DFT results

With r²SCAN+U, we obtain for Co2VO3(PO4) [Cm] an atomic volume of 11.4 Å^3/atom.
Calculations on tetragonal In$_4$NAs$_2$Bi [I$\bar{4}$] with r²SCAN+SOC yield an atomic volume of 26.6 Å^3/atom.
With r²SCAN+rVV10, we obtain for orthorhombic SrLa$_3$Te$_4$ [Cmmm] an atomic volume of 34.3 Å^3/atom.
With DFT (LDA), we obtain for tetragonal Cd$_5$Ag [P4/mmm] an atomic volume of 19.1 Å^3/atom.
Calculations on rhombohedral Ir$_2$AgSn$_4$ [R$\bar{3}$m] with DFT (r2SCAN) yield an atomic volume of 21.5 Å^3/atom.
Calculations on tetragonal HfO$_2$ (-1.6% strain applied along the [110] axis) with DFT (r2SCAN) yield an atomic volume of 10.8 Å^3/atom. Experimentally, unstrained HfO2 (P21/c) has a volume of 11.53 Å³/atom (diffraction).
With DFT (r2SCAN), we obtain for monoclinic Si$_6$C$_6$H$_7$ [Cm] an atomic volume of 10.8 Å^3/atom.
Calculations on post-perovskite CaPtO$_3$ with PBE0 yield an atomic volume of 11.3 Å^3/atom. Experimentally, it has a volume of 11.40 Å³/atom (diffraction).
With DFT-PBEsol, we obtain for orthorhombic Zr$_4$Pd$_4$Li$_3$Ag [Imm2] an atomic volume of 16.9 Å^3/atom.
With r²SCAN+rVV10, we obtain for SiCH2Cl3 [P21/c] an atomic volume of 18.8 Å^3/atom. In experiments on it, the volume is 19.73 Å³/atom (205 K, diffraction).
With HSE06+D3(BJ), we obtain for triclinic C$_8$H$_6$O$_4$ [P$\bar{1}$] (under 4 GPa) an atomic volume of 8.0 Å^3/atom. In the lab, C8H6O4 (P-1) at ambient pressure shows a volume of 9.85 Å³/atom (298 K, diffraction).
With DFT (r2SCAN), we obtain for tetragonal Zr$_2$MnFe [P4/mmm] an atomic volume of 17.8 Å^3/atom.